First-principles data

C<sub>23</sub>H<sub>19</sub>N<sub>3</sub>S<sub>2</sub> (space group C2); r2SCAN+rVV10; electron effective mass along c: 2.1 m_0; m<sub>e</sub>* along b: 2.4 m_0; conduction-band effective mass along the bc-plane normal: 38 m_0
hexagonal-diamond Ge; PBEsol (remark: without LO-TO splitting); highest Γ-point phonon frequency: 285 cm-1; vs lab value: highest zone-centre phonon 299 cm⁻¹ (4-layer polytype, powder, Raman)
Zr4Ni3Ir (space group Pmm2); r2SCAN; width of the hyperbolic region: 0.00 eV; average interband contribution to Im(ε) in the 800–2500 nm range: 46
scheelite-type PrAsO<sub>4</sub>, positive charge carriers (holes); r2SCAN+SOC (remark: The holes are so heavy that they may hop rather than move in bands, which the calculation assumes); maximum PF/τ at 300 K: 19 ×10¹⁰ W/(m K² s); maximum PF/τ at 600 K: 27 ×10¹⁰ W/(m K² s); maximum PF/τ at 900 K: 30 ×10¹⁰ W/(m K² s)